PBEsol+DMFT gives zinc replacing cadmium (site 3 of 3) in CuCd6InO8 (P-42m, no. 111) (1 out of 12) a largest lasting moment of a d shell in the paramagnet of 0.001 μB and a largest instantaneous moment of a d shell of 0.169 μB.
r²SCAN gives potassium replacing rubidium in RbHS (rubidium hydrosulfide) (R3m, no. 160) (1 out of 12) a lattice constant a of 5.192 Å, a lattice constant c of 10.13 Å, a mean distance from the doped site to its 3 nearest neighbours of 2.964 Å and a change in volume per atom of -1.036 %.
r²SCAN gives Sr3Ga3Al (C2/m) a calculated band gap of 0.00 eV.
r²SCAN gives SrGaGeH (P3m1, no. 156) a largest Pockels coefficient of 2.01 pm/V, a largest n3r of 66.5 pm/V and a largest n3r over the permittivity along the field of 3.56 pm/V.
r2SCAN+rVV10 gives In4SnS7 (Pc, no. 7) a field gradient Vzz (Sn) of -14.4 ×10²¹ V/m² and a field gradient's asymmetry (Sn) of 0.52.
r2SCAN+rVV10 gives bcc Ta (100) on top of cubic PbSe (100) a shortest distance across of 2.55 Å and an interface dipole of -0.131 eV.
r²SCAN gives KZn4SbO7 (P6_3mc, no. 186) a rms displacement at 298 K (K, c) of 0.125 Å, a rms displacement at 298 K (K, perpendicular to c) of 0.130 Å, a rms displacement at 298 K (Zn, c) of 0.084 Å, a rms displacement at 298 K (Zn, perpendicular to c) of 0.082 Å, a rms displacement at 298 K (Sb, c) of 0.060 Å and a rms displacement at 298 K (Sb, perpendicular to c) of 0.061 Å.
r²SCAN predicts that Ca2La3NpN6 (P-1) has an electrons per atom (filled shells, Np 5f) of 3.8, a band centre from the Fermi level (filled shells, Np 5f) of -1.38 eV, an electrons per atom (filled shells, N 2p) of 4.1 and a band centre from the Fermi level (filled shells, N 2p) of -2.32 eV.
GGA-PBEsol gives Sc4CPb2 (I4/mmm) an energy of formation of -0.68 eV per atom.
r²SCAN gives Zr2Rh (I4/mmm) (spin-orbit: if heavy) a phonon-limited resistivity at 300 K along the best direction in r2SCAN, with any correction for spin-orbit coupling of 29.11 μΩ cm, a ratio of the highest to the lowest resistivity by direction in r2SCAN, with any correction for spin-orbit coupling of 1.50, a phonon-limited resistivity at 77 K by Ziman's formula in r2SCAN, with any correction for spin-orbit coupling of 5.85 μΩ cm, a rise of the phonon-limited resistivity with temperature at 300 K in r2SCAN, with any correction for spin-orbit coupling of 0.353 % per K, a Drude lifetime of the electrons at 300 K in r2SCAN, with any correction for spin-orbit coupling of 9.0 fs and a plasma energy in r2SCAN, with any correction for spin-orbit coupling of 4.08 eV.
r²SCAN predicts that a-Y0.26Zr0.26La0.25Hf0.23O1.745 (remark: a learned potential made the glass) has a static dielectric constant of 21.427.
r²SCAN gives ZrTaGa (Imma) a resistivity at 300 K of 53.7 μΩ cm.
r2SCAN with HSE06 band edges gives oxygen replacing nitrogen in BeCN2 (I-4m2, no. 119) a unpaired electrons (charge +1) of 0.00, a unpaired electrons (charge -1) of 0.00, a unpaired electrons (charge -2) of 1 and a unpaired electrons (charge -3) of 0.00.
HSE predicts that SrGa2Te4 (Cccm, no. 66) has a calculated band gap of 1.07 eV. As measured, SrGa2Te4 (I4/mcm) has a band gap of 0.93 eV (powder, 295 K, diffuse reflectance).
r2SCAN+D3(BJ) predicts that SnPt2Se6 (P-3m1, no. 164) ((0001) biaxial strain, ε∥ = +1.5%, ε⊥ = 0) has a lowest optical phonon at the zone centre (negative if imaginary) of 19.27 cm⁻¹.
r²SCAN gives LaAlO3 (I4/mcm) an electron mass (in the ab plane) of 0.63 m_e and an electron mass (along c) of 0.54 m_e.
r2SCAN+rVV10 predicts that NbPd2Se3 (P2_1/m, no. 11) has a mean Bader basin volume (Pd) of 17.9 Å³, a mean Bader basin volume (Nb) of 13.1 Å³ and a mean Bader basin volume (Se) of 25.6 Å³.
r²SCAN gives Y3CuZn (Cmcm, no. 63) a plasma frequency of 2.36 eV, a rms Fermi velocity of 2.74 ×10⁵ m/s, a resistivity times mean free path of 26.5 ×10⁻¹⁶ Ω m², a lowest plasma frequency of 1.46 eV, a highest plasma frequency of 2.83 eV and a resistivity times mean free path along best axis of 18.5 ×10⁻¹⁶ Ω m².
HSE predicts that TiNbIn (I4mm, no. 107) has a calculated band gap of 0.00 eV.
HSE gives the (1 0 1) face of MgV4O10·4H2O (P-1, no. 2) (OH termination above H, from the bulk band edges) a surface ionization energy of 6.76 eV.
HSE12s gives WSI4 (P-1) a calculated band gap of 1.13 eV.
r²SCAN gives La3CoIn (C2/m) a quadrupole coupling size (In) of 90.7 MHz and a highest NQR line (In) of 15.1 MHz.
r2SCANh gives Cu2SnSiS4 (P3_121, no. 152) a static permittivity of 39.8.
r2SCAN+rVV10 predicts that the (0 1 0) face of Ga2AlAsTe3 (Cm, no. 8) (Ga2AlAsTe3 termination above Ga2AlAsTe3) has a surface energy of 0.53 J/m².
r2SCAN+rVV10 with HSE06 band edges gives N on O's site in O1-NiO2 (P-3m1) a zero phonon line (hole capture at charge -1) of 1.66 eV, a relaxation energy (hole capture at charge -1) of 0.16 eV, a mean phonon energy (hole capture at charge -1) of 62 meV, a lower bound on the Huang Rhys factor (hole capture at charge -1) of 2.6, a classical barrier to nonradiative capture (hole capture at charge -1) of 3.40 eV and an emission peak if radiative (hole capture at charge -1) of 1.49 eV.
DD-RSH-CAM gives a bismuth vacancy in CaMg2Bi2 (P-3m1, no. 164) a transition level above valence band (+1/0) of 0.83 eV, a transition level below conduction band (+1/0) of 0.37 eV, a transition level above valence band (0/-1) of 1.03 eV and a transition level below conduction band (0/-1) of 0.17 eV.
r²SCAN predicts that Ir4Cu3 (R3) has a density of states within about 0.2 eV of the Fermi level of 0.926 states/eV per atom.
HSE gives conduction electrons in DyAsS (Pnma, no. 62) a Seebeck coefficient at 900 K (doping 1e+18 per cm³) of -69 μV/K, a Seebeck coefficient at 900 K (doping 1e+19 per cm³) of -92 μV/K, a Seebeck coefficient at 900 K (doping 1e+20 per cm³) of -142 μV/K and a Seebeck coefficient at 900 K (doping 1e+21 per cm³) of -66 μV/K.
r2SCAN+rVV10 predicts that C16H14CuIN2S3 (P-1, no. 2) has a bulk over shear modulus of 2.71, a longitudinal sound speed of 2.97 km/s, a transverse sound speed of 1.48 km/s, a mean sound speed of 1.66 km/s, a Debye temperature of 217 K and a minimum lattice thermal conductivity of 0.64 W/(m K).
r2SCAN with spin–orbit coupling predicts that TaNbMoFe (F-43m) has an orbital moments (spins along c, Mo) of 0.000 μB, an orbital moments (spins along c, Fe) of 0.050 μB, an orbital moments (spins along a, Mo) of -0.007 μB and an orbital moments (spins along a, Fe) of 0.050 μB.
HSE06 with spin–orbit coupling gives AgBiZnO4 (Imma, no. 74) a undoped conductivity over relaxation time (c, 300 K) of 0.0052 ×10¹⁸ per Ω m s, a undoped conductivity over relaxation time (c, 600 K) of 0.47 ×10¹⁸ per Ω m s and a undoped conductivity over relaxation time (c, 900 K) of 2.2 ×10¹⁸ per Ω m s.
r2SCAN+rVV10 gives C10H14CuN2O7S2 (P-1, no. 2) a calculated band gap of 1.81 eV.